Simulation summary

ScMgCu2 [P4/mmm]
functional: DFT-r2SCAN
E_above_hull: 42 meV atom⁻¹
cohesive energy: 3.55 eV atom⁻¹
N(E_F): 0.51 per eV per atom
band value of the electronic specific heat coefficient: 4.76 mJ/(mol K²)
D_calc: 5.02 g/cc

Ca2AuGe3 [Fddd]
functional: DFT-r2SCAN
E_above_hull: 4 meV atom⁻¹
cohesive energy: 3.87 eV atom⁻¹
N(E_F): 0.15 per eV per atom
band value of the electronic specific heat coefficient: 2.16 mJ/(mol K²)
D_calc: 6.06 g/cc
ΔH_f (incl. SOC): -0.680 eV atom⁻¹

Y2MgZn2 [Cmmm]
functional: DFT-r2SCAN
E_above_hull: 30 meV atom⁻¹
cohesive energy: 2.89 eV atom⁻¹
N(E_F): 0.91 per eV per atom
band value of the electronic specific heat coefficient: 10.70 mJ/(mol K²)
D_calc: 4.76 g/cc

Na3ThPa2Te6 [P-1]
functional: r2SCAN+rVV10
E_above_hull: 35 meV atom⁻¹
cohesive energy: 4.35 eV atom⁻¹
N(E_F): 0.26 per eV per atom
band value of the electronic specific heat coefficient: 7.3 mJ/(mol K²)
D_calc: 6.67 g/cc
ΔH_f (incl. SOC): -1.132 eV atom⁻¹

SmOs4B4 [P42/n]
functional: DFT-r2SCAN
remark: 4f levels left out
E_above_hull: 0.0 meV atom⁻¹
N(E_F): 0.73 per eV per atom
band value of the electronic specific heat coefficient: 15.57 mJ/(mol K²)
D_calc: 13.9 g/cc
ΔH_f (incl. SOC): -0.429 eV atom⁻¹

NaTa2Te4 [C2/m]
functional: r2SCAN+rVV10
E_above_hull: 0.0 meV atom⁻¹
cohesive energy: 4.55 eV atom⁻¹
N(E_F): 0.37 per eV per atom
band value of the electronic specific heat coefficient: 6.16 mJ/(mol K²)
D_calc: 7.92 g/cc
ΔH_f (incl. SOC): -0.576 eV atom⁻¹

MgNiRh2 [P4/mmm]
functional: DFT-r2SCAN
E_above_hull: 70 meV atom⁻¹
cohesive energy: 4.49 eV atom⁻¹
N(E_F): 0.57 per eV per atom
band value of the electronic specific heat coefficient: 5.32 mJ/(mol K²)
D_calc: 9.00 g/cc

Hf5NbN6 [C2/m]
functional: DFT-r2SCAN
E_above_hull: 43 meV atom⁻¹
cohesive energy: 7.36 eV atom⁻¹
N(E_F): 0.26 per eV per atom
band value of the electronic specific heat coefficient: 7.3 mJ/(mol K²)
D_calc: 12.89 g/cc
ΔH_f (incl. SOC): -1.774 eV atom⁻¹

Co3SiH [Pm-3m]
functional: DFT-r2SCAN
E_above_hull: 77 meV atom⁻¹
cohesive energy: 4.35 eV atom⁻¹
N(E_F): 0.29 per eV per atom
band value of the electronic specific heat coefficient: 3.45 mJ/(mol K²)
D_calc: 7.98 g/cc

Hf2Ti4Au3C3 [C2/c]
functional: DFT-r2SCAN
E_above_hull: 34 meV atom⁻¹
cohesive energy: 6.15 eV atom⁻¹
N(E_F): 0.60 per eV per atom
band value of the electronic specific heat coefficient: 17.0 mJ/(mol K²)
D_calc: 11.16 g/cc
ΔH_f (incl. SOC): -0.791 eV atom⁻¹

La7Ni3 [P63mc]
functional: DFT-r2SCAN
E_above_hull: 0.0 meV atom⁻¹
cohesive energy: 4.35 eV atom⁻¹
N(E_F): 0.95 per eV per atom
band value of the electronic specific heat coefficient: 22.4 mJ/(mol K²)
D_calc: 6.71 g/cc
experimental value: Sommerfeld coefficient = 44 mJ/(mol K²)

Cu2ZrAl [P63/mmc]
functional: DFT-r2SCAN
E_above_hull: 4 meV atom⁻¹
cohesive energy: 4.66 eV atom⁻¹
N(E_F): 0.35 per eV per atom
band value of the electronic specific heat coefficient: 3.28 mJ/(mol K²)
D_calc: 6.67 g/cc

MgZr5Ir6 [Immm]
functional: DFT-r2SCAN
E_above_hull: 72 meV atom⁻¹
cohesive energy: 6.93 eV atom⁻¹
N(E_F): 0.62 per eV per atom
band value of the electronic specific heat coefficient: 17.5 mJ/(mol K²)
D_calc: 13.1 g/cc
ΔH_f (incl. SOC): -0.841 eV atom⁻¹

NbMnRh6 [P4/mmm]
functional: DFT-r2SCAN
E_above_hull: 3 meV atom⁻¹
cohesive energy: 5.69 eV atom⁻¹
N(E_F): 0.77 per eV per atom
band value of the electronic specific heat coefficient: 14.48 mJ/(mol K²)
D_calc: 11.23 g/cc

Y3MgPd8 [R3m]
functional: DFT-r2SCAN
E_above_hull: 112 meV atom⁻¹
cohesive energy: 4.67 eV atom⁻¹
N(E_F): 0.36 per eV per atom
band value of the electronic specific heat coefficient: 10.2 mJ/(mol K²)
D_calc: 8.66 g/cc

AgSn2GeTe4 [P2/m]
functional: r2SCAN+rVV10
E_above_hull: 20 meV atom⁻¹
cohesive energy: 3.19 eV atom⁻¹
N(E_F): 0.25 per eV per atom
band value of the electronic specific heat coefficient: 4.80 mJ/(mol K²)
D_calc: 6.89 g/cc
ΔH_f (incl. SOC): -0.164 eV atom⁻¹

Sc3CuZn2 [Cmmm]
functional: DFT-r2SCAN
E_above_hull: 5 meV atom⁻¹
cohesive energy: 3.51 eV atom⁻¹
N(E_F): 0.73 per eV per atom
band value of the electronic specific heat coefficient: 10.26 mJ/(mol K²)
D_calc: 5.07 g/cc

TiCoRhPt [Pmmm]
functional: DFT-r2SCAN
E_above_hull: 0.0 meV atom⁻¹
cohesive energy: 5.81 eV atom⁻¹
N(E_F): 0.42 per eV per atom
band value of the electronic specific heat coefficient: 3.92 mJ/(mol K²)
D_calc: 12.21 g/cc
ΔH_f (incl. SOC): -0.677 eV atom⁻¹

Zr2CoP [Amm2]
functional: DFT-r2SCAN
E_above_hull: 22 meV atom⁻¹
cohesive energy: 5.82 eV atom⁻¹
N(E_F): 0.61 per eV per atom
band value of the electronic specific heat coefficient: 5.72 mJ/(mol K²)
D_calc: 6.73 g/cc

La4SnTeSe2 [Imma]
functional: r2SCAN+rVV10
E_above_hull: 17 meV atom⁻¹
cohesive energy: 5.38 eV atom⁻¹
N(E_F): 0.40 per eV per atom
band value of the electronic specific heat coefficient: 7.52 mJ/(mol K²)
D_calc: 6.35 g/cc
ΔH_f (incl. SOC): -1.848 eV atom⁻¹

Y2IrTe [R3m]
functional: r2SCAN+rVV10
E_above_hull: 107 meV atom⁻¹
cohesive energy: 5.84 eV atom⁻¹
N(E_F): 0.64 per eV per atom
band value of the electronic specific heat coefficient: 6.04 mJ/(mol K²)
D_calc: 7.83 g/cc
ΔH_f (incl. SOC): -1.114 eV atom⁻¹

Sc3PdZn3Ge2 [P-62m]
functional: DFT-r2SCAN
E_above_hull: 0.0 meV atom⁻¹
cohesive energy: 3.92 eV atom⁻¹
N(E_F): 0.34 per eV per atom
band value of the electronic specific heat coefficient: 7.20 mJ/(mol K²)
D_calc: 6.27 g/cc

Ir2TaGa [P4/mmm]
functional: DFT-r2SCAN
E_above_hull: 17 meV atom⁻¹
cohesive energy: 6.90 eV atom⁻¹
N(E_F): 0.36 per eV per atom
band value of the electronic specific heat coefficient: 3.44 mJ/(mol K²)
D_calc: 17.83 g/cc
ΔH_f (incl. SOC): -0.624 eV atom⁻¹

Sc6SiP2S3 [C2/m]
functional: DFT-r2SCAN
E_above_hull: 20 meV atom⁻¹
cohesive energy: 5.50 eV atom⁻¹
N(E_F): 0.29 per eV per atom
band value of the electronic specific heat coefficient: 8.2 mJ/(mol K²)
D_calc: 3.39 g/cc

Cu3Sn [P63/mmc]
functional: DFT-r2SCAN
E_above_hull: 26 meV atom⁻¹
cohesive energy: 3.71 eV atom⁻¹
N(E_F): 0.25 per eV per atom
band value of the electronic specific heat coefficient: 2.32 mJ/(mol K²)
D_calc: 9.14 g/cc
ΔH_f (incl. SOC): 0.028 eV atom⁻¹
experimental value: Cu3Sn (orthorhombic Cu3Ti type, Pmmn): density = 8.9 g/cm³; Cu3Sn (ε): formation enthalpy = -30 kJ/mol, or -0.0777 eV/atom

SrY4Zn5 [P4/mmm]
functional: DFT-r2SCAN
E_above_hull: 30 meV atom⁻¹
cohesive energy: 2.90 eV atom⁻¹
N(E_F): 0.83 per eV per atom
band value of the electronic specific heat coefficient: 19.5 mJ/(mol K²)
D_calc: 5.39 g/cc

Co2FeS4 [P4122]
functional: DFT-r2SCAN
E_above_hull: 55 meV atom⁻¹
cohesive energy: 4.20 eV atom⁻¹
N(E_F): 0.20 per eV per atom
band value of the electronic specific heat coefficient: 3.36 mJ/(mol K²)
D_calc: 4.47 g/cc

Ba2PdSn [R3m]
functional: r2SCAN+rVV10
E_above_hull: 126 meV atom⁻¹
cohesive energy: 3.74 eV atom⁻¹
N(E_F): 0.55 per eV per atom
band value of the electronic specific heat coefficient: 5.24 mJ/(mol K²)
D_calc: 4.89 g/cc
ΔH_f (incl. SOC): -0.648 eV atom⁻¹

La3AlSi2 [Pnma]
functional: DFT-r2SCAN
E_above_hull: 32 meV atom⁻¹
cohesive energy: 4.81 eV atom⁻¹
N(E_F): 0.57 per eV per atom
band value of the electronic specific heat coefficient: 8.10 mJ/(mol K²)
D_calc: 5.10 g/cc

Ti4NiRu3 [Pmmm]
functional: DFT-r2SCAN
E_above_hull: 31 meV atom⁻¹
cohesive energy: 5.98 eV atom⁻¹
N(E_F): 0.35 per eV per atom
band value of the electronic specific heat coefficient: 6.56 mJ/(mol K²)
D_calc: 8.08 g/cc

KEu2Cd2Sb3 [Pnma]
functional: r2SCAN+rVV10
E_above_hull: 0.0 meV atom⁻¹
cohesive energy: 2.94 eV atom⁻¹
N(E_F): 0.11 per eV per atom
band value of the electronic specific heat coefficient: 2.00 mJ/(mol K²)
D_calc: 6.43 g/cc
ΔH_f (incl. SOC): -0.845 eV atom⁻¹

LaCo3Zn2 [P6/mmm]
functional: DFT-r2SCAN
E_above_hull: 99 meV atom⁻¹
cohesive energy: 3.61 eV atom⁻¹
N(E_F): 0.41 per eV per atom
band value of the electronic specific heat coefficient: 5.88 mJ/(mol K²)
D_calc: 7.87 g/cc